First-principles data

cubic scandium oxide, B at an interstitial site (B_i) by r2SCAN with HSE06 band edges (remark: further charges may be stable) -> number of unpaired electrons in the +3 charge state 0.00, number of unpaired electrons in the +1 charge state 0.00, number of unpaired electrons in the 0 charge state 1, number of unpaired electrons in the -1 charge state 0.00
AsS2Sc3 [P-3m1], P replacing As (P_As), 1 in 4 by PET-OMat-S (machine-learned potential) -> substitution energy -0.43 eV
Cl2Cs6S [Pnnm] by r2SCAN+rVV10 -> average Cs Bader charge 0.55 e, average S Bader charge -1.51 e, average Cl Bader charge -0.90 e
Cs2PdH4 [P42/mnm], electrons by HSE06 + SOC -> thermoelectric power (TEP) at 300 K with doping of 1e+18 per cubic centimetre -558 μV/K, thermoelectric power (TEP) at 300 K with doping of 1e+19 per cubic centimetre -362 μV/K, thermoelectric power (TEP) at 300 K with doping of 1e+20 per cubic centimetre -181 μV/K, thermoelectric power (TEP) at 300 K with doping of 1e+21 per cubic centimetre -69 μV/K
Sc-W-Al compound Sc2WAl3 [P63/mmc] by r2SCAN meta-GGA -> ε_1 at 633 nm 2.8, imaginary part of the dielectric function at 633 nm 24
N11Pr3Si6 [P4bm] by r2SCAN meta-GGA -> effective e_33 along the optimum direction 1.52 C/m², highest longitudinal piezoelectric charge constant d 5.2 pC/N, maximum shear piezoelectric charge constant 5.4 pC/N, magnitude of d_h 5.1 pC/N, maximum longitudinal g coefficient 47.5 mV m/N, highest thickness coupling coefficient k_t² 7.2 %
double perovskite Eu2HoO6Ta by r2SCAN meta-GGA (remark: without LO-TO splitting) -> highest Γ-point phonon frequency 761 cm-1
calcium cobalt rhodium arsenide (CaCo3Rh3As4) [P-6m2] by r2SCAN meta-GGA -> log-log slope of magnetic moment versus volume 1.85, inverse volume compressibility 159 GPa
tin(IV) fluoride [I4/mmm], at 300 K by r2SCAN+rVV10 -> lattice thermal conductivity (k_L) 6.1 W m-1 K-1, lattice thermal conductivity without isotope scattering 6.1 W m-1 K-1, phonon thermal conductivity for a grain size of 100 nm 5.2 W m-1 K-1, thermal diffusivity α (lattice only) 2.2 mm²/s, isochoric volumetric heat capacity 2.70 MJ/(m³ K), heat-capacity-weighted relative anharmonic linewidth (% of phonon frequency) 3.1
LaO5RuSi [C2/c] by HSE06 hybrid DFT -> largest local moment 0.54 Bohr magnetons, J_s 0.00 T, energy change from FM to the most stable non-FM ordering -115 meV per magnetic atom
Au2SSe [Cm], mobile holes (h⁺) by r2SCAN + SOC (remark: The undoped crystal's own electrons and holes change the coefficient by 10 μV/K or more up to 10¹⁸ per cm³ at 300 K, up to 10¹⁹ at 600 K and up to 10²⁰ at 900 K, and the second set's often at heavier doping and lower temperature too. Those values, of which some even have their sign reversed, hang on the gap, and on giving electrons and holes the same relaxation time. r2SCAN usually makes a gap too narrow. HSE06 gives these bands a gap of 0.55 eV) -> maximum S²σ/τ at 300 K 11 ×10¹⁰ W/(m K² s), maximum S²σ/τ at 600 K 29 ×10¹⁰ W/(m K² s), maximum S²σ/τ at 900 K 51 ×10¹⁰ W/(m K² s)
magnesium rhodium germanide (Mg3Rh4Ge) [P4/mmm] by r2SCAN meta-GGA -> volume-normalized absorption cross section of a small nanosphere in water (400–700 nm) 19 μm²/μm³, volume-normalized absorption cross section of a small nanosphere in water (700–1350 nm) 7.1 μm²/μm³
alpha-quartz silica [P3221], As–F complex (As_Si–F_i) by HSE06 hybrid DFT (remark: shallow levels aren't counted) -> highest stable q 1 e
Ba-Mg-Zn compound Ba2Mg5Zn4 [C2/m] by r2SCAN meta-GGA -> stiffness matrix element C55 8.4 GPa, stiffness matrix element C66 17.8 GPa
AlB2-type lutetium diboride by r2SCAN meta-GGA -> bulk modulus K 183 GPa
Ag2Ga2SSe3 [C2], Cu replacing Ga (Cu_Ga) by the study of a defect (r2SCAN, along one configuration coordinate) -> FWHM of the defect emission band at 300 K 0.18 eV
Zr13Co2 [P-1] by r2SCAN meta-GGA (remark: metallic, and in good metals electrons carry most of the heat) -> B/G 3.70, longitudinal sound velocity v_L 4.42 km/s, transverse sound velocity 1.97 km/s, v_m 2.22 km/s, Debye characteristic temperature 237 K, minimum phonon thermal conductivity 0.60 W m-1 K-1
MgSiO3 [Pbca], N on O's site, site 8c at 0.17 0.2 0.72 by r2SCAN with HSE06 band edges (remark: further charges may be stable) -> spectral width of the emission at T = 300 K (e⁻ capture, initial q = 0) 0.86 eV
lanthanum scandium tin oxide (La2Sc2Sn2O) [I4/mmm] by r2SCAN meta-GGA -> plasma energy 1.94 eV, rms band velocity at the Fermi level 3.33 ×10⁵ m/s, interconnect figure of merit ρλ 46.0 ×10⁻¹⁶ Ω m², lowest plasma frequency ω_p 1.49 eV, maximum Drude plasma frequency 2.13 eV, ρλ product along the best axis 39.5 ×10⁻¹⁶ Ω m²
scandium silver indium selenide (Sc3Ag3InSe8) [R-3m], neutral native Sc interstitial (Sc_i), 30-atom cell by DFT (PBEsol) -> DOS near E_F (about ±0.4 eV) 0.170 states/eV per atom
Co3O2(BO3) [Pbam] by HSE06 hybrid DFT -> largest local moment 2.58 Bohr magnetons, J_s 0.43 T, energy change from FM to the most stable non-FM ordering -15 meV per magnetic atom [measured: ordered moment 3.8 μB (for Co, the largest of four cobalt sites, at a low temperature, by neutron diffraction)]
Hf-Zr-Pd compound HfZr3Pd2 [P4mm] by r2SCAN meta-GGA -> ΔE_f -0.50 eV/atom
calcium lanthanum palladium germanide (CaLaPd4Ge2) [P-6m2] by PET-OMat-S (machine-learned potential) -> lowest ω_opt(Γ) (< 0 if imaginary) 50.77 cm-1
half-Heusler BiGdNi by r2SCAN meta-GGA -> energy offset ΔE to the next same-spin valence band 0.00 eV
silver zinc gallium sulfide (AgZnGaS3) [I-42d], temperature: 300, grain: 20 by Boltzmann equation in r2SCAN -> κ_l,avg (300 K, phonon BTE, r2SCAN) 2.09 W m-1 K-1, lattice thermal conductivity along the least conductive direction at 300 K (BTE, r2SCAN) 2.06 W m-1 K-1, max-to-min anisotropy ratio of the phonon thermal conductivity at 300 K from r²SCAN BTE calculations 1.04, mean fractional phonon linewidth at T = 300 K from r²SCAN Boltzmann transport calculations 2.08 %, relative coherence contribution to the lattice thermal conductivity at 300 K (BTE, r2SCAN) 9.76 %, r²SCAN κ_l,avg at T = 300 K and grain size d = 20 nm 0.9 W m-1 K-1
yttrium palladium copper antimonide (Y2Pd4CuSb3) [P-4m2], 121Sb Mössbauer resonance by r2SCAN meta-GGA -> average Mössbauer isomer shift (IS) referenced to InSb 2.18 mm/s
CaCoO8S2 [C2/m] by r2SCAN+U shifted to the HSE06 gap -> lowest photon energy with direct absorption coefficient α_dir ≥ 1 μm⁻¹ 5.50 eV, calculated energy difference ΔE (absorption onset minus band gap) 0.47 eV, absorption coefficient at 589 nm from direct transitions 0.00 per μm, ideal solar cell efficiency η (thickness L = 0.5 μm, direct absorption) 0.0 %
Tl3SeI [P63/mmc] by r2SCAN+rVV10 -> I quadrupolar coupling magnitude 140 MHz, highest ν_NQR(I) 41.9 MHz
calcium indium germanide (Ca3In2Ge4) [C2/m] by r2SCAN meta-GGA -> bulk modulus K 51 GPa
strontium gallium oxide (Sr3Ga4O9) [P-1], at 300 K by r2SCAN meta-GGA -> median phonon MFP for thermal transport 27 nm, median group velocity of heat-carrying phonons 2.6 km/s, median lifetime of heat-carrying phonons 9.5 ps
As4O7S [P-1] by MACE-MPA-0+D3(BJ) (machine-learned potential) -> V/N 17.2 Å^3/atom
barium lanthanum aluminum selenide (BaLaAlSe4) [P21/m] by r2SCAN+rVV10 -> electron effective mass m_e* at 8° to [10−1] 0.51 m_0, electron mass parallel to the b-axis 0.65 m_0, electron effective mass m_e* at 22° to [101] 0.84 m_0